Compound, Space group, System, Functional, Remark, Calculated band-gap energy [eV], expt.
trigonal La4Sc2O9, "P3m1, No. 156", -, r²SCAN, -, 3.4, -
K3Mg2SbO6, C2/m, -, HSE06, -, 5.1, -
rhombohedral CsNaLiP, "R3m, No. 160", -, HSE06, -, 0.7, -
orthorhombic Zr2Br3Cl, "Pmn21, No. 31", -, HSE06, -, 1.0, -
trigonal MgZn2O3(10-10) surface, "P-3m1, No. 164", 5.2 Å slab, r2SCAN+D3(BJ), -, 0.3, "MgZn2O3 (alloy, P63mc): band gap 3.99 eV (film, optical transmission)"
monoclinic Cs4AuCuAs2, "C2/m, No. 12", pressurized to 2 GPa, HSE06, -, 1.5, -
monoclinic K4IrO4, "C2/m, No. 12", -, r²SCAN, -, 1.1, -
rocksalt NaBr, -, -, GW (G0W0 from PBEsol), -, 6.7, "band gap 7.5 eV (NaCl structure, approximate value)"
MgSnN2, I-42d, -, TPSS, -, 1.1, "MgSnN2 (alloy, Fm-3m): band gap 2.3 eV"
trigonal BaTbNpO6, "P-31c, No. 163", -, HSE06, 4f levels left out, 3.2, -